1. NaVMo2O8 (P2): r²SCAN+U largest atomic moment 1.44 μB, magnetisation 0.00 T, lead of parallel spins over the best other order -5 meV per magnetic atom
2. MnF3 (manganic fluoride) (P2/c): r²SCAN+U+rVV10 largest atomic moment 4.16 μB, magnetisation 1.08 T, lead of parallel spins over the best other order 2.8 meV per magnetic atom [experiment: MnF3 (monoclinic, C2/c): ordered moment 4 μB (for Mn, neutron diffraction)]
3. FeF4 (iron(IV) fluoride) (I4/mmm): r²SCAN+U largest atomic moment 3.17 μB, magnetisation 0.00 T, lead of parallel spins over the best other order -31.1 meV per magnetic atom
4. Ba2MgReO6 (barium magnesium rhenium oxide) (Fm-3m): DFT-r2SCAN largest atomic moment 0.47 μB, magnetisation 0.09 T, size of the spin polarisation at Fermi level 100 %, lead of parallel spins over the best other order 16 meV per magnetic atom [experiment: saturation moment per atom 0.0307 μB (2 K, magnetometry at 7 T along the easy [110] axis)]
5. Rb2Fe3Si2O9 (P-3m1): DFT-r2SCAN (remark: the magnetic order is undecided) largest atomic moment 3.63 μB, magnetisation 0.00 T, size of the spin polarisation at Fermi level 0.0 %, lead of parallel spins over the best other order -55.3 meV per magnetic atom
6. LiBiCr2O6 (Imm2): DFT-r2SCAN largest atomic moment 1.80 μB, magnetisation 0.45 T, size of the spin polarisation at Fermi level 99 %, lead of parallel spins over the best other order 13.8 meV per magnetic atom
7. IrVF6 (Fm-3m): DFT-r2SCAN (remark: the magnetic order is undecided) largest atomic moment 1.54 μB, magnetisation 0.19 T
8. Cs2FeO3 (C2/c): r²SCAN+U largest atomic moment 3.16 μB, magnetisation 0.00 T, lead of parallel spins over the best other order -56.6 meV per magnetic atom
9. YbFe2Si2 (I4/mmm): DFT-r2SCAN largest atomic moment 2.44 μB, magnetisation 0.66 T, size of the spin polarisation at Fermi level 50 %, lead of parallel spins over the best other order 5 meV per magnetic atom
10. NiVO(PO4) (C2/c): r²SCAN+U largest atomic moment 1.72 μB, magnetisation 0.53 T, lead of parallel spins over the best other order 6.7 meV per magnetic atom
11. ZnMn4O5 (P3m1): r²SCAN+U largest atomic moment 4.03 μB, magnetisation 0.00 T, size of the spin polarisation at Fermi level 53 %, lead of parallel spins over the best other order -121 meV per magnetic atom
12. CaV2Cl6 (P-31m): r²SCAN+U largest atomic moment 2.50 μB, magnetisation 0.00 T, lead of parallel spins over the best other order -11.5 meV per magnetic atom
13. Mn3BiSb2 (P6_3/mmc): DFT-r2SCAN largest atomic moment 3.99 μB, magnetisation 0.99 T, size of the spin polarisation at Fermi level 5 %, lead of parallel spins over the best other order 73 meV per magnetic atom
14. inverse Heusler Mn2CoSi (F-43m): r²SCAN+rVV10 largest atomic moment 3.04 μB, magnetisation 0.79 T, size of the spin polarisation at Fermi level 100 %
15. gamma-manganese(III) oxide hydroxide: r²SCAN+U+rVV10 largest atomic moment 3.33 μB, magnetisation 0.00 T, lead of parallel spins over the best other order -38 meV per magnetic atom
16. RbCr2F6 (F222): r²SCAN+U largest atomic moment 3.10 μB, magnetisation 0.00 T, lead of parallel spins over the best other order -5.1 meV per magnetic atom
17. kieserite-type CoSeO4·H2O: r²SCAN+U largest atomic moment 2.62 μB, magnetisation 0.00 T, lead of parallel spins over the best other order -6 meV per magnetic atom
18. Cs2Rb5CuF9 (C2/m): DFT-r2SCAN largest atomic moment 0.70 μB, magnetisation 0.00 T, lead of parallel spins over the best other order -87.2 meV per magnetic atom
19. LaTiSbO (P4/nmm): r²SCAN+rVV10 largest atomic moment 1.24 μB, magnetisation 0.00 T, size of the spin polarisation at Fermi level 0.0 %, lead of parallel spins over the best other order -1 meV per magnetic atom
20. CoCl2 (cobaltous chloride) (P4_2/nmc): DFT-r2SCAN largest atomic moment 2.46 μB, magnetisation 0.00 T, lead of parallel spins over the best other order -38.9 meV per magnetic atom [experiment: CoCl2 (rhombohedral, R-3m): ordered moment 3.1 μB (for Co, neutron diffraction)]
21. CsCrVF6 (Imma): r²SCAN+U largest atomic moment 2.50 μB, magnetisation 0.49 T, size of the spin polarisation at Fermi level 100 %, lead of parallel spins over the best other order 5 meV per magnetic atom
22. TiSeI (P3m1): r²SCAN+rVV10 (remark: the magnetic order is undecided) largest atomic moment 0.81 μB, magnetisation 0.15 T, size of the spin polarisation at Fermi level 100 %, lead of parallel spins over the best other order 4 meV per magnetic atom
23. Gd2Pd2Pb (P4/mbm): DFT-PBE largest atomic moment 6.94 μB, magnetisation 0.00 T, size of the spin polarisation at Fermi level 0.0 %, lead of parallel spins over the best other order -8 meV per magnetic atom
24. NbMn2H7 (Cc): DFT-r2SCAN largest atomic moment 3.18 μB, magnetisation 0.00 T, size of the spin polarisation at Fermi level 0.0 %, lead of parallel spins over the best other order -76 meV per magnetic atom
25. NpReB4 (Pbam): DFT-PBEsol (remark: the magnetic order is undecided) largest atomic moment 2.42 μB, magnetisation 0.00 T, size of the spin polarisation at Fermi level 0.0 %, lead of parallel spins over the best other order -3 meV per magnetic atom
26. PuZn2 (Fd-3m): DFT-r2SCAN largest atomic moment 5.19 μB, magnetisation 0.00 T, size of the spin polarisation at Fermi level 0.0 %, lead of parallel spins over the best other order -52 meV per magnetic atom
27. MnPdHg8 (I4/mmm): DFT-r2SCAN largest atomic moment 3.91 μB, magnetisation 0.00 T, size of the spin polarisation at Fermi level 0.0 %, lead of parallel spins over the best other order -249 meV per magnetic atom
28. KFeAuAs2 (I-4m2): DFT-PBE largest atomic moment 2.63 μB, magnetisation 0.00 T, size of the spin polarisation at Fermi level 0.0 %, lead of parallel spins over the best other order -173 meV per magnetic atom
29. Sr3TcO6 (P2_1/c): DFT-PBE largest atomic moment 0.54 μB, magnetisation 0.08 T, size of the spin polarisation at Fermi level 100 %, lead of parallel spins over the best other order 15 meV per magnetic atom
30. NaSc2VSe4 (P2/m): r²SCAN+rVV10 largest atomic moment 2.47 μB, magnetisation 0.14 T, size of the spin polarisation at Fermi level 69 %, lead of parallel spins over the best other order 48 meV per magnetic atom
31. Cs2Pd2CrS4 (Cmcm): DFT-PBE largest atomic moment 3.05 μB, magnetisation 0.00 T, lead of parallel spins over the best other order -114 meV per magnetic atom
32. V3O4 (Imma): r²SCAN+U largest atomic moment 1.86 μB, magnetisation 0.28 T, size of the spin polarisation at Fermi level 59 %, lead of parallel spins over the best other order -34 meV per magnetic atom